Calculated properties

With vdW-DF2, we obtain for tetragonal CeSeF in P4/nmm a density of states within about 0.2 eV of the Fermi energy of 1.827 states/eV per atom, a spin polarization P close to the Fermi level of 100 % and a largest single-site spin moment (m<sub>max</sub>) of 0.989 μ_B. Calculations on rhombohedral Ti<sub>4</sub>Ir<sub>2</sub>Co in R-3m with DFT-PBEsol yield a density of states within about 0.2 eV of the Fermi energy of 0.876 states/eV per atom, a spin polarization P close to the Fermi level of 22.05 % and a largest single-site spin moment (m<sub>max</sub>) of 0.456 μ_B. Calculations on hexagonal HfZrGeN in P-6m2 (constrained to the HfZrSnN lattice) with r²SCAN-L yield a density of states within about 0.2 eV of the Fermi energy of 0.412 states/eV per atom. With BEEF-vdW, we obtain for rhombohedral BaPd<sub>2</sub>Si in R-3m (constrained to the BaPd<sub>2</sub>Ga lattice) a density of states within about 0.2 eV of the Fermi energy of 0.637 states/eV per atom and a mean magnitude of the group velocity on the Fermi surface of 5.295 10⁵ m/s. Calculations on trigonal In<sub>6</sub>Rh<sub>2</sub>Pt in P-3m1 with SOGGA11 yield a density of states within about 0.2 eV of the Fermi energy of 0.513 states/eV per atom. With DFT-PBEsol, we obtain for hexagonal YTiPt<sub>4</sub>Al<sub>2</sub> in P-6m2 a density of states within about 0.2 eV of the Fermi energy of 0.670 states/eV per atom, a Voigt–Reuss–Hill shear modulus of 45.60 GPa, a Young's modulus (Voigt–Reuss–Hill average) of 125.1 GPa, an elastic stiffness constant C<sub>11</sub> of 250.6 GPa, an elastic stiffness constant C<sub>12</sub> of 146.2 GPa and an elastic stiffness constant C<sub>13</sub> of 110.3 GPa. With DFT-r2SCAN, we obtain for monoclinic ordered W<sub>0.25</sub>Mo<sub>0.75</sub>N in C2/m (+2% axial strain in the [001] direction) a density of states within about 0.2 eV of the Fermi energy of 0.403 states/eV per atom, an E(ε) − E(0) of 5.541 meV per atom and a stress along the uniaxial loading direction (positive for tension) of 9.053 GPa. Calculations on Mn<sub>2</sub>AlB<sub>2</sub> MAB phase with HSEsol (remark: doubtful: the run may have ended in a false, metastable or unconverged electronic or spin state) yield a density of states within about 0.2 eV of the Fermi energy of 0.104 states/eV per atom, a spin polarization P close to the Fermi level of 99.56 % and a largest single-site spin moment (m<sub>max</sub>) of 0.612 μ_B. As measured, Mn2AlB2 (Cmmm) has an ordered moment of 0.71 μB (for Mn, 1.6 K, neutron powder diffraction).